DFT results

formula & symmetry & case & measured & functional & remark & result \\
\hline
Au$_2$ZnGa$_3$ & P4$_2$/mcm & - & - & OFR2 & doubtful: it includes the strain energy of another functional's geometry & configurational energy (Pn$\bar{3}$m ordering taken as zero) 5.435 meV/atom \\
MgIr2Ga & P4/mmm & +1.5% biaxial strain in the (100) plane, other dimensions held & - & DFT-PBEsol & - & wavenumber of the lowest-lying optical phonon at the Brillouin zone centre (negative if imaginary) 79.72 cm^-1 \\
Li3TaSe2Te2 & Cmm2 & - & - & hybrid DFT (HSE06) & - & calculated E$_{gap}$ 2.8 eV \\
dipotassium yttrium pentafluoride & Pnma & for T = 300 K & - & DFT (r2SCAN) & - & lattice thermal conductivity κ$_L$ 1.3 W m-1 K-1; κ$_L$ (isotopically pure) 1.3 W m-1 K-1; lattice contribution to the thermal conductivity with 100 nm grains 1.2 W m-1 K-1; lattice contribution to the thermal diffusivity 0.56 mm²/s; volumetric specific heat at constant volume 2.34 MJ/(m³ K); anharmonic phonon line width in % of frequency (heat-capacity-weighted average) 5.0 \\
Ba$_4$AgIn$_2$ & I4/mmm & - & - & DFT (r2SCAN) & - & atomic volume 42 A^3/atom \\
Re$_5$Fe$_3$ & Cmmm & - & - & DFT-PBEsol & - & formation enthalpy 0.0 eV per atom \\
B$_5$Al$_3$PSb$_7$ & Pmm2 & - & - & DFT-PBEsol & - & average DOS within approximately ±0.4 eV of the Fermi level 0.106 states/eV per atom \\
antiperovskite Yb3SnO & Pm-3m & - & - & DFT (r2SCAN) & - & rigidity modulus 52.5 GPa; tensile modulus 126 GPa; Poisson coefficient 0.20; volumetric mass density 10.1 g/cm³; bulk modulus (K) 69.9 GPa; universal elastic anisotropy (A$_U$) 0.01 \\
crystalline IrW gate on amorphous HfSiO$_4$, interfacial oxygen 2 nm⁻² & - & - & - & r2SCAN with HSE06 band edges & a learned potential made the glass; doubtful & Schottky barrier height for holes 3.991 eV \\
NaVTeO$_5$ & P2$_1$/c & - & - & hybrid DFT (HSE06) & - & ε$_{inf}$ 3.71; index of refraction 1.93; refractive index anisotropy (Δn) 0.178; sub-gap reflectivity R 0.100; electronic dipole polarizability 12.5 Å³ per formula unit \\
NaMg$_2$Zn$_2$Bi$_3$ & R$\bar{3}$m & - & - & DFT (r2SCAN) & - & volumetric mass density 6.141 g/cm³; mean nearest-neighbour distance 2.869 angstrom; cell parameter a 4.595 angstrom; cell parameter along the c axis 36.79 angstrom; mean Na-site bond distance (CN = 6) 3.345 angstrom \\
PtFeNi$_4$ & Pmmm & - & - & MACE-MPA-0 (machine-learned potential) & - & wavenumber of the lowest-lying optical phonon at the Brillouin zone centre (negative if imaginary) 82.89 cm^-1 \\
La$_3$Ni$_2$Au$_2$ & C2/m & - & - & DFT (r2SCAN) & - & bulk modulus B 73 GPa \\
CdIn$_2$SiO$_6$ & R3 & +4.5% strain applied along the [0001] axis & - & r2SCAN0 & - & calculated direct band gap 3.928 eV \\
Ga$_2$AlBN$_4$ & P$\bar{4}$2m & - & - & SOGGA & - & wavenumber of the lowest-lying optical phonon at the Brillouin zone centre (negative if imaginary) 197.8 cm^-1; direction-averaged optical dielectric constant 5.550; mean long-wavelength refractive index 2.356; extraordinary minus ordinary refractive index 0.030 \\
CoNi5O8 & F-43m & +2% biaxial strain in the (111) plane & - & DFT (r2SCAN) & doubtful: the cells may be in different spin or electronic states, so their differences needn't come from the stated change & total magnetic moment per atom 0.7 μB/atom \\
HfZrCu$_6$ & Pmm2 & - & - & DFT (r2SCAN) & - & imaginary part of the interband dielectric function at 3 eV 13; imaginary part of the interband dielectric function at 5 eV 11 \\
CdSiSb$_2$ & I$\bar{4}$2d & (1 1 4)-oriented surface & - & r2SCAN+rVV10 & - & E$_{surf}$ 0.7 J/m² \\
LaSc2Au3 & P4/mmm & - & - & DFT (r2SCAN) & - & average Bader volume of La 22.7 Å^3; average Bader volume of Sc 10.9 Å^3; average Bader volume of Au 28.1 Å^3 \\
MgAs$_4$(100) with an AlGaAs$_2$(112) [zincblende (110)] overlayer & - & - & - & r2SCAN+rVV10 & - & work of separation 0.80 J/m²; smallest cross-interface atomic separation 2.40 angstrom; interface dipole potential step ΔV 0.26 eV \\
NaAu(IO$_3$)$_4$ & P1 & $\mathrm{V_{Au}}$, reservoirs: phases into which the host would decompose & - & r2SCAN with HSE06 band edges & further charges may be stable & ΔH$_f$ (E$_F$ = E$_{VBM}$ + E$_g$/2) 1.75 eV \\
CaPt2O4 & P42/mmc & - & - & DFT (r2SCAN) & - & elastic constant C$_{11}$ 132 GPa; elastic constant C$_{12}$ 37.2 GPa; elastic constant C$_{13}$ 60.4 GPa; elastic constant C$_{33}$ 344 GPa; elastic constant C$_{44}$ 41.2 GPa; elastic constant C$_{66}$ 21.6 GPa \\
Ba$_5$SnTe$_6$ & C2/m & $\mathrm{F_{Te}}$, 8j site at (0.24, 0.34, 0.74) & - & hybrid DFT (HSE06) & - & (+/0) thermodynamic transition level above the valence band edge 2.09 eV; (+/0) thermodynamic transition level below the conduction band edge 0.21 eV; (0/−) thermodynamic transition level above the valence band edge 2.18 eV; (0/−) thermodynamic transition level below the conduction band edge 0.12 eV \\
YHAt$_2$ & P6$_3$/mmc & - & - & hybrid DFT (HSE06) & - & calculated E$_{gap}$ 3.1 eV \\
Be$_6$ZnS$_2$Se$_5$ & R3m & - & - & PET-OMAD-S (machine-learned potential) & - & arithmetic mean of the Voigt and Reuss shear moduli 48.50 GPa; modulus of elasticity (Hill average) 120.4 GPa; C$_{11}$ 146.5 GPa; C$_{12}$ 45.02 GPa; C$_{13}$ 36.44 GPa; C$_{33}$ 168.8 GPa \\
α-vanadia & Pmmn & - & - & r2SCAN+rVV10 & - & shortest V–O bond length 1.58 angstrom \\
CdZr2Al & P4/mmm & - & - & hybrid DFT (HSE06) & doubtful: it includes the strain energy of another functional's geometry & formation enthalpy -0.3 eV per atom \\
strontium astatide & P$\bar{3}$m1 & - & - & r2SCAN+rVV10 & - & CBM effective mass 0.23 m0 \\
PbCl2-type cadmium(II) fluoride & - & (010)-plane biaxial strain: +2% & unstrained CdF2 (Fm-3m): smallest direct gap = 8.7 eV & hybrid DFT (HSE06) & - & calculated direct band gap 4.944 eV; strain energy 3.772 meV/atom; direction-averaged in-plane stress σ$_{ip}$ (positive for tension) 2.618 GPa \\
Ag2SnCl6 & R-3 & -2% biaxial strain in the (0001) plane & - & r2SCAN+D3(BJ) & doubtful & first-shell Cl bond distance (max.) 2.945 angstrom \\
In5S7 & C2/m & - & - & DFT (r2SCAN) & - & rigidity modulus 23 GPa; tensile modulus 58 GPa \\
LaTaVGe$_2$ & I$\bar{4}$m2 & - & - & DFT (r2SCAN) & - & V-site μ$_{spin}$ magnitude (incl. SOC) 1.13 μB \\